DFT results

| compound | symmetry | case | method | remark | result | measured |
|---|---|---|---|---|---|---|
| Mo2W | P-3m1 | - | DFT (r2SCAN) | - | basal-plane ρλ 7.506 10⁻¹⁶ Ω m²; out-of-plane (c-axis) ρλ product 7.093 10⁻¹⁶ Ω m² | - |
| magnesium imide | P4/nmm | - | vdW-DF-cx | - | D_calc 2.02 g/cm3 | - |
| beta-manganese dioxide | - | transition: Néel | r²SCAN+U+rVV10 fit to orders | - | Weiss temperature θ from a fit to spin-configuration energies -189 K | Curie-Weiss temperature -783 K (β (rutile), single crystal, Curie-Weiss fit above the Néel temperature, magnetic susceptibility) |
| Y2NiMnO6 | P21/c | - | DFT (r2SCAN) | - | D_calc 5.97 g/cm3; energy relative to competing phases -41 meV atom⁻¹; atomisation energy per atom 6.18 eV atom⁻¹ | - |
| vacancy-ordered double perovskite cesium hexachlorostannate | Fm-3m | -1% (001) biaxial strain | SevenNet-0 (machine-learned potential) | - | cell volume per atom 34.5 Å3/atom | unstrained Cs2SnCl6 (Fm-3m): volume 30.97 Å³/atom (diffraction) |
| FeB-type LaSi | Pnma | - | DFT-PBEsol | without LO-TO splitting | ω_max(Γ) 319 cm-1 | - |
| Pd2CoS4 | Fd-3m | double counting: fixed, kelvin: 600 | PBEsol+DMFT at 600 K with a fixed double counting, paramagnetic | - | energy gap from paramagnetic DMFT 0.0 eV; mass enhancement m*/m from DFT+DMFT 1.4; DMFT-calculated electronic heat capacity coefficient per f.u. 11.4 mJ/(mol K²); max. long-lived local moment mz (DMFT, PM phase) 0.4 μ_B; largest equal-time local moment along one axis in DMFT 1.60 μ_B | - |
| NaBr | Fm-3m | on the lattice of AgBr | GW (G0W0 from LDA) | - | theoretical bandgap 6.89 eV | unstrained NaBr (NaCl structure, Fm-3m): band gap 7.5 eV (approximate value) |